First-principles data

When zinc-blende GaAs in F-43m (-3% biaxial strain in the (111) plane) is calculated with PET-OMat-S (machine-learned potential), the volume is 23 Å3/atom. In experiments on unstrained GaAs (F-43m), the volume is 22.59 Å³/atom (diffraction).
We ran PBE on GdPt$_8$ in I4/mmm and found that its volume is 17 Å3/atom.
When Ti$_2$NbN$_3$ in Immm is calculated with PET-OMat-S (machine-learned potential), the volume is 10 Å3/atom.
When NaGeNSe in Pca2$_1$ is calculated with r²SCAN+rVV10, the volume is 18 Å3/atom.